Simulation summary

crystal	symmetry	case	method	remark	result	expt.
orthorhombic Cs2Hg3Se4	Ibam, No. 72	-	r²SCAN+rVV10	-	ΔHf -0.75 eV/atom	-
orthorhombic hafnium nitride chloride	Pmmn, No. 59	2D sheet, 2 layers	PBE+D3(BJ)	-	energy of cleavage 0.25 J/m^2	-
K2ZnO2	Ibam	-	r²SCAN+rVV10	-	D_calc 3.56 g/cm3; formation energy with respect to competing phases -19 meV atom⁻¹; cohesive energy 3.37 eV/atom	density = 3.45 g/cm³ (single crystal, X-ray density)
NbCoGe	Pnma	-	DFT-r2SCAN	-	D_calc 8.89 g/cm3; cohesive energy 5.43 eV/atom; DOS at EF 0.321 per eV per atom	-
rhombohedral Li3TlF6	R3, No. 146	-	DFT-r2SCAN	-	magnetic moment per atom 0.00 μ_B/atom	-
KTi2OTe2	P4/mmm	double counting: fixed, kelvin: 600	PBEsol+DMFT at 600 K with a fixed double counting	-	magnetic-ion character at the poorer band edge in DMFT, set to 0 if gapless or if a wide band determines the gap 0.0 %	-
monoclinic Cs2BiCuBr6	Cm, No. 8	-	DFT-r2SCAN	-	volume 35.9 Å3/atom	-
tetragonal NiMn2N2	I4/mmm, No. 139	-	DFT-r2SCAN	-	D_calc 6.72 g/cm3; formation energy with respect to competing phases -3 meV atom⁻¹; cohesive energy 4.61 eV/atom; DOS at EF 0.32 per eV per atom	-
rhombohedral AcPaO4	R-3m, No. 166	-	DFT-r2SCAN	-	incompressibility 179 GPa	-
trigonal lanthanum yttrium oxide	P3m1, No. 156	at 6 GPa	DFT-PBEsol	-	lowest zone-center optical phonon frequency (negative if imaginary) 128.6 cm^-1; direction-averaged lattice contribution to the thermal conductivity at room temperature 7.959 W m⁻¹ K⁻¹; in-plane (⊥ c) lattice thermal conductivity at room temperature 7.679 W m⁻¹ K⁻¹; lattice thermal conductivity in the c direction at room temperature 8.518 W m⁻¹ K⁻¹; lattice thermal conductivity (κxx + κyy + κzz)/3 at room temperature with one isotope per element 7.960 W m⁻¹ K⁻¹	-
trigonal Ge2SbGaTe5	P3m1, No. 156	-	rev-vdW-DF2	-	DOS near EF (about ±0.4 eV) 0.348 states/eV per atom	-
alpha-scandium	-	-4.5% uniaxial strain along [0001]	PW91	without LO-TO splitting	ω_max(Γ) 263 cm^-1	unstrained Sc (P63/mmc): highest zone-centre phonon = 230.5 cm⁻¹ (inelastic neutron scattering)
monoclinic K2(NO2)I	Cm, No. 8	-	the Bethe-Salpeter equation for an X-ray absorption spectrum (on r²SCAN's bands)	-	BSE-calculated cross-section σ at the first peak of the oxygen K-edge NEXAFS spectrum 2.976 Mb	-
thiospinel CuTi2S4	Fd-3m, No. 227	-	DFT-r2SCAN	-	largest atomic magnetic moment 0.31 Bohr magnetons; magnetization 0.07 T; absolute DOS spin polarization at EF 55 %; E(lowest non-FM order) − E(FM) 7 meV per magnetic atom	-
rhombohedral potassium hexafluoroaurate	R-3m, No. 166	-	MACE-MPA-0 (machine-learned potential)	-	volume 18.3 Å3/atom	volume = 14.83 Å³/atom (diffraction)
dolomite CaMgC2O6	-	at 4 GPa	PET-OMAD-S (machine-learned potential)	-	lowest zone-center optical phonon frequency (negative if imaginary) 128.8 cm^-1	-